First-principles data

When Hf3Zr3CrBi2 (P-62m) is calculated with DFT-r2SCAN, the electrons per atom (filled shells, Hf 5d) is 3.1, the band centre from the Fermi level (filled shells, Hf 5d) is -1.70 eV, the electrons per atom (filled shells, Zr 4d) is 3.1, the band centre from the Fermi level (filled shells, Zr 4d) is -1.73 eV, the electrons per atom (filled shells, Cr 3d) is 5.0 and the band centre from the Fermi level (filled shells, Cr 3d) is -1.98 eV. We ran DFT-r2SCAN on Cu2Mg7O9 (P-1) and found that its elastic constant (C24) is 12.3 GPa, its elastic constant (C25) is -1.6 GPa, its elastic constant (C26) is 33.2 GPa, its elastic constant (C34) is -12.4 GPa, its elastic constant (C35) is -23.9 GPa and its elastic constant (C36) is 3.8 GPa. When BaAg2Hg2O4 (P4/nbm) is calculated with DFT-r2SCAN, the elastic constant (C11) is 77.3 GPa, the elastic constant (C12) is 39.4 GPa, the elastic constant (C13) is 44.3 GPa, the elastic constant (C33) is 125 GPa, the elastic constant (C44) is 14.4 GPa and the elastic constant (C66) is 27.7 GPa. When Y2FePt9 (P4/mmm) is calculated with r2SCAN with spin–orbit coupling, the magnetic anisotropy constant is -2.54 MJ/m³, the magnetic anisotropy energy is -3.1 meV per magnetic atom and the spin magnetisation is 0.30 T. When BeZnGe2As4 (I-4) (+4.5% [100]/[001] shear strain) is calculated with PBEsol+D3(BJ), the calculated smallest direct gap is 0.512 eV. When RbKSiOSeS (P-1) is calculated with r2SCAN+rVV10 shifted to the HSE06 gap, the refractive index at long wavelengths is 1.83, the electronic permittivity is 3.36, the refractive index at 589 nm is 1.88, the birefringence at long wavelengths is 0.200, the birefringence at 589 nm is 0.228 and the Abbe number is 25. We ran r2SCAN+U on CaMn3(P2O7)2 (P21/c) and found that its mean electron mass is 0.52 electron masses. We ran DD-r2SCANH with spin-orbit coupling on SrO2 (I4/mmm) and found that its calculated band gap is 6.41 eV. When CaFe4Si6 (I-42m) is calculated with DFT-HSE06, the calculated band gap is 0.20 eV. When Zr4CuGe (P4/mcc) is calculated with DFT-r2SCAN, the volume is 19.7 Å³ per atom. We ran DFT-r2SCAN on LaMgPt2P2 (P-3m1) and found that its interband ε2 (0.5 eV) is 24, its interband ε2 (0.75 eV) is 29, its interband ε2 (1 eV) is 28, its interband ε2 (1.25 eV) is 17, its interband ε2 (1.5 eV) is 12 and its interband ε2 (2 eV) is 10. We ran DFT-r2SCAN on Tm2Cr2C3 (C2/m) and found that its plasma frequency is 2.16 eV, its rms Fermi velocity is 2.57 ×10⁵ m/s, its resistivity times mean free path is 28.0 ×10⁻¹⁶ Ω m², its lowest plasma frequency is 1.48 eV, its highest plasma frequency is 2.99 eV and its resistivity times mean free path along best axis is 15.0 ×10⁻¹⁶ Ω m². We ran DFT-PBEsol on antiperovskite Ti3InN (111) and found that its surface energy is 2.10 J/m². We ran BEEF-vdW on hcp Mg (P63/mmc) and found that its volume is 23.0 Å³ per atom. In experiments on Mg (P63/mmc), the volume is 23.24 Å³/atom (diffraction). When a P-3m1 HfTe2 (0001)/I4/mcm Zr2Ni (110) stack is calculated with r2SCAN+rVV10, the work of separation is 1.78 J/m², the shortest distance across is 2.81 Å and the contact potential is 1.37 eV. When CaIrF5 (C2/c) is calculated with DFT-r2SCAN, the r2SCAN gap without the coupling is 1.52 eV. We ran RPA+ on HSE06's orbitals on chlorine diffusing interstitially in ZnTe (+1 charge state) (remark: The final single points moved r2SCAN's barrier by -0.15 eV, so it depends on the k-points, or on which electronic state a run finds; this method missed its lab check) and found that its migration barrier (in all three dimensions) is 0.53 eV. We ran r2SCAN+rVV10 with HSE06 band edges on a vacancy on the arsenic sublattice (VAs) in CdIn2GeAs4 (I-42m) and found that its transition level above valence band (+1/0) is 0.32 eV, its transition level below conduction band (+1/0) is 0.15 eV, its transition level above valence band (0/-1) is 0.45 eV and its transition level below conduction band (0/-1) is 0.02 eV. When Mn3CoAs2 (P-4m2) is calculated with DFT-r2SCAN, the states at the Fermi level is 0.29 per eV per atom. We ran DFT-r2SCAN on BaSr3In3 (R-3m) and found that its unscreened plasma energy of free electrons is 2.90 eV, its lowest plasmon is 9.52 eV, its plasmonic quality −ε1/ε2 at 633 nm is 0.20, its sunlight absorbed by an opaque piece is 43 %, its daylight through a 10 nm film is 43 % and its width of hyperbolic range is 0.00 eV. When zinc-blende GaN (F-43m) (evaluated at temperature T = 600 K) is calculated with DFT-r2SCAN, the median free path (heat carriers) is 110 nm, the median speed (heat carriers) is 3.9 km/s and the median lifetime (heat carriers) is 22 ps. We ran r2SCAN+rVV10 on C13H11FO4 (P-1) and found that its volume is 9.3 Å³ per atom. When 197Au Mössbauer spectroscopy of CaLaAuIn (F-43m) is calculated with DFT-r2SCAN, the quadrupole splitting (Au) is 0.00 mm/s. When the (11-20) surface of TaNb2WC4 (R3m) (6.3 Å film) is calculated with DFT-HSE06, the calculated band gap is 0.00 eV. When Mg2Ti2Ir2InAl (P-4m2) (-0.5% biaxial strain in the (001) plane) is calculated with DFT-r2SCAN, the volume is 15.7 Å³ per atom. When alpha-cristobalite BeF2 is calculated with DFT-r2SCAN, the mean Bader basin volume (Be) is 1.3 Å³ and the mean Bader basin volume (F) is 16.4 Å³. When Ba3Sr4In (P4/mmm) is calculated with DFT-r2SCAN, the nearest neighbours (Sr–In) is 3.53 Å, the nearest neighbours (Sr–Sr) is 3.97 Å and the nearest neighbours (Ba–Ba) is 4.13 Å. We ran DFT-r2SCAN on La8Ir3PdAu4 (R-3m) and found that its electrons per atom (filled shells, La 5d) is 2.1, its band centre from the Fermi level (filled shells, La 5d) is -2.54 eV, its electrons per atom (filled shells, La 4f) is 0.2, its band centre from the Fermi level (filled shells, La 4f) is -2.28 eV, its electrons per atom (filled shells, Ir 5d) is 8.1 and its band centre from the Fermi level (filled shells, Ir 5d) is -2.56 eV. When BaCu5Si2 (Immm) is calculated with DFT-r2SCAN, the colour CIELAB (L*) is 71, the colour CIELAB (a*) is 4, the colour CIELAB (b*) is 1 and the colour CIELAB (C*) is 4. When 3R-ZnIn2S4 is calculated with r2SCAN with spin–orbit coupling, the valence spin splitting is 0.00 meV and the conduction spin splitting is 0.00 meV. We ran DFT-HSE06 on Sc3Au3Sb4 (I-43d) and found that its calculated least direct gap is 1.05 eV, its calculated band gap with spin-orbit coupling is 0.77 eV and its calculated least direct gap with spin-orbit coupling is 0.93 eV. When fluorine substituting for sulfur (FS) in AgCu2PS4 (Pmn21) (Wyckoff site 4b, x = 0.22, y = 0.66, z = 0.63, growth conditions minimizing the defect formation energy) is calculated with r2SCAN with HSE06 band edges, the formation energy with Fermi level in mid gap is 1.50 eV.